Computed values

At the r2SCAN+rVV10 level, zincblende BeSe (space group F-43m) shows a strongest Raman line above 50 cm⁻¹ of 498 cm⁻¹, a scattering efficiency of the strongest Raman line above 50 cm⁻¹ of 237.1 10⁻⁹ per cm and steradian, a scattering efficiency of all the Raman lines above 50 cm⁻¹, longitudinal ones aside of 237.1 10⁻⁹ per cm and steradian, a share of the strongest Raman line in the area of all above 50 cm⁻¹, longitudinal ones aside of 100 % and a highest vibration at Γ, without the longitudinal shift of 498 cm⁻¹. In the lab, BeSe (F-43m) shows a highest zone-centre phonon of 501 cm⁻¹ (film, Raman scattering).